First-principles data

r2SCAN+DMFT at 600 K with a fixed double counting, paramagnetic predicts that trigonal Fe<sub>3</sub>Si<sub>2</sub>V (P-3m1) has a DMFT bandgap E<sub>g</sub> in the PM phase of 0.0 eV, a largest equal-time local moment along one axis in DMFT of 1.73 μ_B and a maximum single-axis long-lived local moment of the paramagnetic phase from DMFT of 0.62 μ_B. r2SCAN+DMFT at 600 K with a fixed double counting, paramagnetic predicts that monoclinic B<sub>48</sub>LiMn<sub>3</sub>ScSi<sub>8</sub> (Pm) (double counting: fixed, kelvin: 600) has a DMFT bandgap E<sub>g</sub> in the PM phase of 0.0 eV, a maximum single-axis long-lived local moment of the paramagnetic phase from DMFT of 3.81 μ_B and a largest equal-time local moment along one axis in DMFT of 3.90 μ_B. PBEsol+DMFT at 600 K with a fixed double counting, paramagnetic gives tetragonal CoGe<sub>4</sub>Mn<sub>3</sub>Pr<sub>2</sub> (P-4m2) (remark: 4f levels left out; 4f moments left out) a DMFT bandgap E<sub>g</sub> in the PM phase of 0.0 eV, an instantaneous local moment (DFT+DMFT) of 3.55 μ_B and a DMFT local moment m<sub>loc</sub> on long timescales of 3.35 μ_B. PBEsol+DMFT at 600 K with a fixed double counting, paramagnetic gives tetragonal C<sub>3</sub>Mn<sub>4</sub>V<sub>5</sub> (I4/mmm) (double counting: fixed, bands: pbesol, kelvin: 600) a DMFT bandgap E<sub>g</sub> in the PM phase of 0.0 eV, a DMFT mass enhancement of 1.80, an electronic specific heat coefficient γ per formula unit from dynamical mean-field theory of 63.1 mJ/(mol K²), a maximum single-axis long-lived local moment of the paramagnetic phase from DMFT of 0.90 μ_B and a largest equal-time local moment along one axis in DMFT of 2.20 μ_B. r2SCAN+DMFT at 600 K with a fixed double counting, paramagnetic gives hexagonal CGa<sub>2</sub>Mo<sub>2</sub> (P6<sub>3</sub>/mmc) a DMFT bandgap E<sub>g</sub> in the PM phase of 0.0 eV, a DMFT mass enhancement of 1.10, an electronic specific heat coefficient γ per formula unit from dynamical mean-field theory of 4.7 mJ/(mol K²), a largest equal-time local moment along one axis in DMFT of 1.74 μ_B and a maximum single-axis long-lived local moment of the paramagnetic phase from DMFT of 0.09 μ_B. In the lab, CGa2Mo2 (P63/mmc) shows a band gap of 0 eV (metallic, no gap). r2SCAN+DMFT at 600 K with a fixed double counting, paramagnetic gives Hf6NiAl2 (P-62m) a DMFT bandgap E<sub>g</sub> in the PM phase of 0.0 eV, a DMFT mass enhancement of 1.01, an electronic specific heat coefficient γ per formula unit from dynamical mean-field theory of 19.3 mJ/(mol K²), a largest equal-time local moment along one axis in DMFT of 1.04 μ_B and a maximum single-axis long-lived local moment of the paramagnetic phase from DMFT of 0.04 μ_B. r2SCAN+DMFT at 600 K with a fixed double counting, paramagnetic predicts that trigonal Co<sub>2</sub>Mg<sub>3</sub>Ru (P-3m1) (double counting: fixed, bands: r2scan, kelvin: 600) has a DMFT bandgap E<sub>g</sub> in the PM phase of 0.0 eV, a maximum single-axis long-lived local moment of the paramagnetic phase from DMFT of 0.84 μ_B and a largest equal-time local moment along one axis in DMFT of 1.51 μ_B. r2SCAN+DMFT at 600 K with a fixed double counting, paramagnetic gives hexagonal FeGe (double counting: fixed, bands: r2scan, kelvin: 600) a DMFT bandgap E<sub>g</sub> in the PM phase of 0.0 eV, a DMFT local moment m<sub>loc</sub> on long timescales of 1.12 μ_B and an instantaneous local moment (DFT+DMFT) of 1.986 μ_B. In the lab, FeGe (hexagonal kagome (CoSn type), P6/mmm) shows a band gap of 0 eV (metallic, no gap). PBEsol+DMFT at 600 K with a fixed double counting, paramagnetic predicts that Co2Ga3 (P4/mmm) (double counting: fixed, bands: pbesol, kelvin: 600) has a DMFT bandgap E<sub>g</sub> in the PM phase of 0.0 eV, a DMFT mass enhancement of 1.70, an electronic specific heat coefficient γ per formula unit from dynamical mean-field theory of 18.9 mJ/(mol K²), a maximum single-axis long-lived local moment of the paramagnetic phase from DMFT of 0.54 μ_B and a largest equal-time local moment along one axis in DMFT of 1.51 μ_B. PBEsol+DMFT at 600 K with a fixed double counting, paramagnetic predicts that LaCoGe2 (Cmcm) has a DMFT bandgap E<sub>g</sub> in the PM phase of 0.0 eV, a DMFT mass enhancement of 1.26, an electronic specific heat coefficient γ per formula unit from dynamical mean-field theory of 6.2 mJ/(mol K²), a largest equal-time local moment along one axis in DMFT of 1.40 μ_B and a maximum single-axis long-lived local moment of the paramagnetic phase from DMFT of 0.20 μ_B. r2SCAN+DMFT at 600 K with U = 5.7 eV, paramagnetic gives Ti2Si2O7 (Fdd2) (u: 5.7, double counting: following, bands: r2scan, kelvin: 600) a DMFT bandgap E<sub>g</sub> in the PM phase of 2.1 eV, a maximum single-axis long-lived local moment of the paramagnetic phase from DMFT of 0.98 μ_B and a largest equal-time local moment along one axis in DMFT of 1.29 μ_B. PBEsol+DMFT at 600 K with a fixed double counting, paramagnetic gives hexagonal Ni<sub>5</sub>Si<sub>3</sub> (P6<sub>3</sub>/mcm) a DMFT bandgap E<sub>g</sub> in the PM phase of 0.0 eV, a DMFT mass enhancement of 1.21, an electronic specific heat coefficient γ per formula unit from dynamical mean-field theory of 9.7 mJ/(mol K²), a largest equal-time local moment along one axis in DMFT of 0.96 μ_B and a maximum single-axis long-lived local moment of the paramagnetic phase from DMFT of 0.04 μ_B. PBEsol+DMFT at 600 K with a fixed double counting, paramagnetic predicts that half-Heusler MnPtSn (F-43m) has a DMFT bandgap E<sub>g</sub> in the PM phase of 0.0 eV, a largest equal-time local moment along one axis in DMFT of 4.01 μ_B and a maximum single-axis long-lived local moment of the paramagnetic phase from DMFT of 3.90 μ_B. PBEsol+DMFT at 600 K with a fixed double counting, paramagnetic predicts that orthorhombic FeSiY (Pnma) (double counting: fixed, bands: pbesol, kelvin: 600) has a DMFT bandgap E<sub>g</sub> in the PM phase of 0.0 eV, a DMFT mass enhancement of 1.43, an electronic specific heat coefficient γ per formula unit from dynamical mean-field theory of 12.8 mJ/(mol K²), a maximum single-axis long-lived local moment of the paramagnetic phase from DMFT of 0.49 μ_B and a largest equal-time local moment along one axis in DMFT of 1.81 μ_B. PBEsol+DMFT at 600 K with a fixed double counting, paramagnetic gives tetragonal Co<sub>2</sub>FeLa<sub>4</sub>NiSi<sub>4</sub> (P-42m) (double counting: fixed, kelvin: 600) a DMFT bandgap E<sub>g</sub> in the PM phase of 0.0 eV, a DMFT mass enhancement of 1.30, an electronic specific heat coefficient γ per formula unit from dynamical mean-field theory of 14.9 mJ/(mol K²), a maximum single-axis long-lived local moment of the paramagnetic phase from DMFT of 0.30 μ_B and a largest equal-time local moment along one axis in DMFT of 1.78 μ_B. PBEsol+DMFT at 600 K with a fixed double counting, paramagnetic gives monoclinic OsSb<sub>4</sub>Tc (P2/m) (double counting: fixed, kelvin: 600) a DMFT bandgap E<sub>g</sub> in the PM phase of 0.0 eV, a DMFT mass enhancement of 1.50, an electronic specific heat coefficient γ per formula unit from dynamical mean-field theory of 22.3 mJ/(mol K²), a maximum single-axis long-lived local moment of the paramagnetic phase from DMFT of 0.60 μ_B and a largest equal-time local moment along one axis in DMFT of 1.77 μ_B.